Calculated properties

HSE run on tetragonal MgNdAsO [P4/nmm] (remark: 4f levels left out) finished: calculated band gap = 1.86 eV
r²SCAN run on hexagonal CrHf6Sb2 [P-62m] finished: total magnetic moment per atom = 0.28 μB/atom
r²SCAN run on hexagonal calcium monophosphide (CaP) [P-6m2] finished: bulk elastic modulus = 53 GPa
r²SCAN run on trigonal Zn6NiBa2 [P-3m1] finished: width of the hyperbolic frequency range = 0.00 eV, absorptive part ε2 of the interband dielectric function averaged from 800 to 2500 nm = 37
r²SCAN run on Pu(NO2)3 [R3m] finished: calculated band gap = 0.82 eV
HSE run on monoclinic PdNi4Fe [C2/m] finished: calculated band gap = 0.00 eV
r²SCAN+U run on monoclinic Ga2MnAc3O9 [C2/m] finished: TC = 18 K, molecular-field ordering temperature = 41 K, Curie–Weiss θ = 41 K, magnon bandwidth W = 12 meV, magnon stiffness constant D = 9.3 meV Å², magnetic exchange stiffness (Aex) = 0.08 pJ/m
r²SCAN run on MnSiN2 [Pna21] finished: formation energy from the elements = -1.04 eV per atom
r²SCAN run on trigonal In4Ti8BN3 [P-3m1] (remark: metallic, and in good metals electrons carry most of the heat) finished: B/G ratio = 1.53, vl = 6.39 km/s, shear sound velocity = 3.78 km/s, average sound speed v_avg = 4.18 km/s, ΘD = 507 K, minimum lattice contribution to the thermal conductivity = 1.3 W/mK
r²SCAN+rVV10 run on HgI2(001)/Ca2V2O7(100) junction finished: work of separation (WoS) = 0.217 J m⁻², shortest interatomic distance across the interface = 3.06 Å, dipole potential step across the interface = -0.100 eV
r²SCAN run on trigonal yttrium trihydride (YH3) [P-3c1] finished: mean atomic volume = 9.6 Å³/atom [experiment: volume = 9.57 Å³/atom (diffraction)]
revTPSS run on pyrochlore Lu2V2O7 [Fd-3m], at 6 GPa finished: N(E) within ~0.4 eV of EF = 0.302 states/eV per atom, spin polarisation in the vicinity of the Fermi level = 99.18 %, maximum local spin moment = 0.976 μ_B [experiment: Lu2V2O7 (Fd-3m) at ambient pressure: ordered moment = 0.97 μB (powder, for V, 5 K, SQUID saturation moment per V)]